DFT results

| crystal | space group | case | method | result | experimental value |
|---|---|---|---|---|---|
| tetragonal Cs3AuCl2 | I4/mmm, tetragonal | - | r²SCAN | calculated lowest direct band-gap energy E_dir 2.981 eV | - |
| monoclinic ordered SnZnSTe0.5Se0.5 | Pm, monoclinic | - | HSE | calculated lowest direct band-gap energy E_dir 1.692 eV | - |
| tetragonal ordered TiRhSb0.5As0.5 | P-4m2, tetragonal | - | HSE | calculated lowest direct band-gap energy E_dir 1.506 eV; hole effective mass (harmonic mean over directions) 0.543 m₀; Voigt–Reuss–Hill shear modulus 66.16 GPa; Young's modulus (Voigt–Reuss–Hill average) 175.7 GPa; C11 262.9 GPa; C12 111.8 GPa | - |
| rhombohedral InSbGeTe4 | R3m, rhombohedral | +1% biaxial strain in the (0001) plane | HSE | calculated lowest direct band-gap energy E_dir 0.936 eV | - |
| orthorhombic YAuOS | Cmme, orthorhombic | on the lattice of LaAuOS | GW (G0W0@HSE06) | calculated lowest direct band-gap energy E_dir 1.255 eV | - |
| trigonal ordered Rb0.5K1.5NaAs | P3m1, trigonal | -1% uniaxial strain along [11-20] | HSE | calculated lowest direct band-gap energy E_dir 0.676 eV; total energy per atom referenced to zero strain 0.310 meV atom⁻¹; uniaxial stress (+ tensile, − compressive) -0.297 GPa | - |
| rhombohedral LuOBr | R-3m, rhombohedral | - | MS0 | calculated lowest direct band-gap energy E_dir 4.586 eV | - |
| orthorhombic ordered Ga0.8Al0.2As0.4Sb0.6 | Imm2, orthorhombic | -1% biaxial strain in the (100) plane | GGA-PBEsol | calculated lowest direct band-gap energy E_dir 0.161 eV | - |
| Cu2O | Pn-3m | +3% biaxial strain in the (110) plane | LAK | calculated lowest direct band-gap energy E_dir 0.792 eV | unstrained Cu2O (cuprite, Pn-3m): band gap = 2.0 eV |
| orthorhombic SiCl3At | Pmn2_1, orthorhombic | on the lattice of SiBr3At | DD-r²SCANH | calculated lowest direct band-gap energy E_dir 6.963 eV | - |
| cubic Nb4GeSe8 | F-43m, cubic | (001) face, 10.4 Å film | HSE12 | calculated lowest direct band-gap energy E_dir 0.991 eV | - |
| tetragonal CdSe | P4_2/mnm, tetragonal | - | DD-r²SCANH | calculated lowest direct band-gap energy E_dir 2.109 eV | CdSe (wurtzite, P63mc): band gap = 1.75 eV (298 K) |
| K2SnGeTe4 | Fmm2 | - | TPSSh | calculated lowest direct band-gap energy E_dir 0.925 eV | - |
| tetragonal CHN | I4mm | - | MGGAC | calculated lowest direct band-gap energy E_dir 8.090 eV | - |
| Na2ScPS4 | P2/m | - | HSE | calculated lowest direct band-gap energy E_dir 2.114 eV; hole effective mass (harmonic mean over directions) 0.394 m₀; Voigt–Reuss–Hill shear modulus 38.74 GPa; Young's modulus (Voigt–Reuss–Hill average) 94.87 GPa; Poisson's ratio (Voigt–Reuss–Hill average) 0.224; vL (polycrystal) 6.368 km s⁻¹ | - |
| GaTlF6 | R-3 | - | HSE | calculated lowest direct band-gap energy E_dir 5.000 eV | - |
| trigonal ordered Sn0.8Ge0.2S0.8Se1.2 | P3m1, trigonal | - | HSE06+D3 | calculated lowest direct band-gap energy E_dir 1.131 eV; hole effective mass (harmonic mean over directions) 0.524 m₀ | - |
| orthorhombic NaAgO2 | Pmmm, orthorhombic | - | HSE12 | calculated lowest direct band-gap energy E_dir 2.916 eV; hole effective mass (harmonic mean over directions) 1.770 m₀ | - |
| trigonal ordered Cd0.125Mg0.875S0.75Se0.25 | P3m1, trigonal | - | HSE | calculated lowest direct band-gap energy E_dir 3.440 eV | - |
| Ba2AuBi | Fm-3m | - | HSE | calculated lowest direct band-gap energy E_dir 1.180 eV | - |
| monoclinic ordered Ge1.5SnSi0.5N4 | Pm, monoclinic | - | HSE06@PBE | calculated lowest direct band-gap energy E_dir 2.802 eV | - |
| trigonal In5AlP5As | P3m1, trigonal | on the lattice of In5AlP5Sb | HSE | calculated lowest direct band-gap energy E_dir 1.032 eV | - |
| Cs2SnBr4I2 | I4/mmm | - | WC | calculated lowest direct band-gap energy E_dir 0.743 eV | Cs2SnBr4I2 (alloy, Fm-3m): optical gap = 1.63 eV (film, UV-vis-NIR absorption edge) |
| trigonal AlB7N8 | P3m1, trigonal | +1% biaxial strain in the (0001) plane, other dimensions held | MGGAC | calculated lowest direct band-gap energy E_dir 5.659 eV | - |